Calculated properties

PET-OMat-S (machine-learned potential) predicts that monoclinic Fe3Co6Ni2Pd4 (space group Cm, no. 8) (Cm-type order, 33% pairs of dissimilar atoms) has a formation energy of 0.08 eV atom⁻¹.
r2SCAN with spin–orbit coupling predicts that SrZnAsO (space group P-3m1) has a spin-splitting energy ΔE (VB) of 0.00 meV, a linear-in-k valence-band spin-splitting parameter of 0.00 eV Å, a conduction-electron spin splitting of 0.00 meV and a spin-splitting parameter α of the conduction band of 0.00 eV Å.
r2SCAN with HSE06 band edges predicts that Ga on Ge's site in Ru2Ge3 (space group Pbcn) (site 8d at 0.17 0.07 0.59, in the growth that favours it most) has a defect formation energy E^f for a mid-gap Fermi level of -0.26 eV.
r2SCAN+U gives tetragonal Sr2CoO2Cl2 (space group I4/mmm, no. 139) a square root of the c-axis mean-square displacement (MSD) of Cl at 298 K of 0.105 Å and an rms displacement of Cl perpendicular to c at 298 K of 0.107 Å.
MACE-MPA-0 (machine-learned potential) predicts that orthorhombic Hf2BiSb3 (space group Fmm2, no. 42) has a minimum optical phonon frequency ω_min at the Γ point (imaginary modes negative) of 50.32 cm⁻¹.
r2SCAN+rVV10 gives Y2Sc2BiSb (space group I4mm) an ε2 at 3 eV excluding the intraband (Drude) term of 13 and an ε2 at 5 eV excluding the intraband (Drude) term of 9.7.
r2SCAN+U gives triclinic VO2 (space group P-1, no. 2) a per-atom electron population of the occupied V(3d) states of 3.0, a centroid of the occupied V 3d PDOS (E_VBM = 0) of -3.60 eV, a per-atom electron population of the occupied O(2p) states of 4.8 and a centroid of the occupied O 2p PDOS (E_VBM = 0) of -4.04 eV.
r2SCAN+rVV10 gives a random alloy of MoTe0.733Se1.267 (space group P6_3/mmc, no. 194) a mean atomic volume of 22.7 Å³/atom.
r2SCAN+rVV10 predicts that K3Cr2VTe6 (space group C2/m) has a spin polarization P of the electric current of 93 %.
SevenNet-l3i5 (machine-learned potential) gives tetragonal LiCo2P2 (space group I4/mmm, no. 139) a minimum optical phonon frequency ω_min at the Γ point (imaginary modes negative) of 209.5 cm⁻¹.
r2SCAN meta-GGA gives rhombohedral Tl3MoO3F3 (space group R3, no. 146) a calculated Eg of 3.34 eV.
r2SCAN+rVV10 predicts that orthorhombic C16H12Br2N4O (space group Fdd2, no. 43) has an electron density-of-states effective mass of 8.3 m_0, a conduction band effective density of states Nc at 300 K of 6e+20 per cm³, an energy difference between the first and second conduction bands of 0.00 eV, a hole effective mass mh* of 5.9 m_0, a m*_DOS,h of 7.6 m_0 and an effective valence band density of states (300 K) of 5.2e+20 per cm³.
In the lab, CrB (Cmcm) shows a bulk modulus of 269 GPa (powder, X-ray diffraction under hydrostatic compression). r2SCAN meta-GGA predicts that orthorhombic CrB (space group Pnma, no. 62) has a fractional change in magnetic moment per fractional change in volume of 7.27 and a hydrostatic bulk modulus of 204 GPa.
As measured, Te (P3121) has a surface ionisation energy of 4.9 eV (photoemission threshold). HSE06 hybrid DFT predicts that the (11-20) facet of rhombohedral Te (space group R-3, no. 148) (Te-terminated, with Te and Te beneath, from the bulk band edges) has a surface ionization potential (IP) of 4.87 eV.
DFT (PBEsol) predicts that trigonal Co2AgAl (space group P3m1, no. 156) has a magnetization M of 0.78 μB/atom.
HSE06 hybrid DFT gives K2Li2CeSe4 (space group C2/m) a calculated Eg of 1.83 eV.
r2SCAN+rVV10 and r2SCAN gives rhombohedral Cd5Te4S (space group R3m, no. 160) (remark: signs depend on the cell's orientation) a piezoelectric charge constant (d15) of 4.1 pC/N, a piezoelectric charge constant (d22) of 1.5 pC/N, a piezoelectric charge constant (d31) of 1.5 pC/N and a piezoelectric charge constant (d33) of -4.0 pC/N.
r2SCAN+rVV10 gives tetragonal AgInGeTe4 (space group I-4, no. 82) (for T = 300 K) a third-order force as a percentage of the second-order force for classical thermal displacements of 20, a percentage share of four-phonon interactions in the scattering of heat-conducting phonons of 12 and a percentage of lattice thermal conductivity from wave-like tunnelling of 2.
r2SCAN+rVV10 predicts that triclinic C15H14Cl2CuN6O2 (space group P-1, no. 2) has a stiffness coefficient c44 of 4.9 GPa, a stiffness coefficient c55 of 10.5 GPa, a stiffness coefficient c66 of 4.9 GPa, a stiffness coefficient c14 of 1.0 GPa, a stiffness coefficient c15 of 4.2 GPa and a stiffness coefficient c16 of -4.9 GPa.
r2SCAN+rVV10 gives monoclinic TlNpBr6 (space group C2/m, no. 12) a formation energy of -1.22 eV atom⁻¹.
r2SCAN meta-GGA predicts that tetragonal Th2AlSi2 (space group P4/mbm, no. 127) has a B0 of 94 GPa.
r2SCAN+rVV10 with HSE06 band edges predicts that V_Se in monoclinic As2Se2S (space group C2/m, no. 12) (Wyckoff 4i, x = 0.48, y = 0, z = 0.72, growth conditions giving the defect its lowest formation energy) (remark: further charges may be stable) has a formation energy in the +2 charge state with the Fermi level at the valence band maximum of 0.00 eV, a formation energy in the +1 charge state with the Fermi level at the valence band maximum of 0.69 eV, a formation energy in the 0 charge state with the Fermi level at the valence band maximum of 1.18 eV, a formation energy in the -1 charge state with the Fermi level at the valence band maximum of 1.96 eV and a formation energy in the -2 charge state with the Fermi level at the valence band maximum of 2.18 eV.
HSE06 hybrid DFT predicts that Cl_O in cubic HfW2O8 (site at 0.48 0.48 0.48, multiplicity 4, Wyckoff letter a) has a (0/+1) charge transition level above the VBM of 3.79 eV and a donor ionization energy (0/+1) of 1.65 eV.
EAM (force field) gives tetragonal Ta2Ni2Al (space group P4/mbm, no. 127) a B0 of 194 GPa.